First-principles data

Compound & Space group & System & Method & Remark & Result & lab value \\
\hline
Ag7 Pd2 Sb1 Sn2 & P-3m1, #164 & 12 GPa & SevenNet-l3i5 (machine-learned potential) & - & volume per atom 17.1 Å3/atom & - \\
Ge5 La8 Se1 & I-4, #82 & - & r2SCAN & - & ρ × λ (worst axis) 46.6 ×10⁻¹⁶ Ω m²; transport spin polarization 53 % & - \\
Ge3 Na2 P3 & C2/m, #12 & P vacancy (V_P), 4i, frac. coords. 0.25 0 0.8, growth conditions minimizing the defect's E_form & r2SCAN with HSE06 band edges & - & formation energy E_f of the defect with charge +3 for a Fermi level at the top of the valence band 2.46 eV; formation energy E_f of the defect with charge +2 for a Fermi level at the top of the valence band 2.03 eV; formation energy E_f of the defect with charge +1 for a Fermi level at the top of the valence band 1.54 eV; formation energy E_f of the defect with charge 0 for a Fermi level at the top of the valence band 1.58 eV; formation energy E_f of the defect with charge -1 for a Fermi level at the top of the valence band 2.36 eV & - \\
C8H8OS & P21/c & - & r2SCAN+rVV10 & - & E(VB) − E(VB−1) 0.00 eV & - \\
As1 Ga4 P3 & P3m1, #156 & (11-20)-plane biaxial strain: -0.5% & r2SCAN & - & static relative permittivity 11.4 & - \\
LaGa2Al2 & Fmmm & - & BEEF-vdW & - & volume per atom 20.7 Å3/atom & - \\
trigonal HfS2 (0001)/TiO2 (101) (I4_1/amd) interface & - & - & r2SCAN+rVV10 & - & work per unit area to separate the interface into two free surfaces 0.27 J m⁻²; shortest nearest-neighbor distance across the interface 2.79 Å; interface dipole (ID) -0.05 eV & - \\
wolframite-type ScNbO4 & P2/c & Au substituting for Nb, 1 in 4 & vdW-DF-cx & - & computed maximum gap around the Fermi energy 1.541 eV; computed HOMO-LUMO energy gap ΔEHL 1.541 eV & undoped ScNbO4 (monoclinic wolframite-type, P2/c): band gap 4.8 eV (powder, UV-vis diffuse reflectance) \\
Rh1 Sc3 Si3 & Pnma, #62 & - & r2SCAN & - & computed bandgap 0.00 eV & - \\
Ba2 O6 Ti1 Zr1 & P4/mmm, #123 & - & PBEsol & - & softest optical mode frequency at q = 0 (negative if unstable) -270.0 1/cm; average high-frequency dielectric constant 5.702; n_avg (long-wavelength limit, mean over directions) 2.388 & - \\
MgMn2S4 & Imma & - & r2SCAN & - & energy separation to the next valence band of the same spin 0.02 eV & - \\
Cs2Pb2I2Cl3Br & Amm2 & - & PBEsol & without LO-TO splitting & highest optical phonon frequency at Γ 218 1/cm & - \\